C13: calculated and measured

sapphire (Al2O3)
- calculated, r2SCAN meta-GGA: 120 GPa
- calculated, HSE06 hybrid DFT: 122 GPa
- calculated, DFT-LDA: 127 GPa
- calculated, DFT (PBE): 107 GPa
- calculated, DFT (PBEsol): 117 GPa
- experiment: 116 GPa (corundum, 298 K)
- experiment: 111 GPa (trigonal (-3m), single crystal)
- experiment: 110.9 GPa (single crystal, 300 K)
- experiment: 114 GPa (sapphire, single crystal)

Tl (P63/mmc)
- calculated, DFT (PBEsol): 29.74 GPa
- calculated, HSE06 hybrid DFT: 23.6 GPa
- calculated, r²SCANh: 26.2 GPa
- calculated, r2SCAN meta-GGA: 26.7 GPa
- calculated, DFT (PBE): 22.03 GPa
- experiment: 29.9 GPa (hexagonal, single crystal, 298 K)

α-Gd
- calculated, DFT-LDA: 18.9 GPa
- calculated, DFT (PBEsol): 16.3 GPa
- calculated, PBE0: 13.3 GPa
- calculated, HSE06 hybrid DFT: 14.6 GPa
- calculated, r2SCAN meta-GGA: 14.3 GPa
- experiment: 21.3 GPa (hcp, single crystal, 298 K)
- experiment: 21 GPa (295 K, measured values compiled by Hearmon)

sellaite (MgF2)
- calculated, DFT (PBE): 57.5 GPa
- calculated, PBE0: 62.78 GPa
- calculated, r2SCAN meta-GGA: 65.3 GPa
- calculated, PBE+D3: 60.6 GPa
- calculated, HSE06 hybrid DFT: 62.95 GPa
- experiment: 62 GPa (single crystal)
- experiment: 61.5 GPa (tetragonal, single crystal, 298 K)
- experiment: 62.9 GPa (sellaite, single crystal)

beta-BaB2O4
- calculated, r2SCAN meta-GGA: 27.7 GPa
- experiment: 49.4 GPa (β, single crystal, 298 K)

GaSe (P-6m2)
- calculated, r²SCAN+rVV10: 10.3 GPa
- calculated, DFT-LDA: 12.16 GPa
- calculated, PET-MAD-S 1.6+D3(BJ) (machine-learned potential): 10.36 GPa
- calculated, PET-OMAD-S+D3(BJ) (machine-learned potential): 14.95 GPa
- calculated, r²SCAN+rVV10 and r²SCAN: 10.3 GPa
- experiment: 12.2 GPa (ε, single crystal, Brillouin scattering)
- experiment: 12 GPa (295 K, ultrasound)

hcp Ru (P63/mmc)
- calculated, vdW-DF-cx: 188 GPa
- calculated, PBE0: 203 GPa
- calculated, HSE06 hybrid DFT: 199 GPa
- calculated, DFT-LDA: 206 GPa
- calculated, DFT (PBEsol): 192 GPa
- experiment: 168.2 GPa (hcp)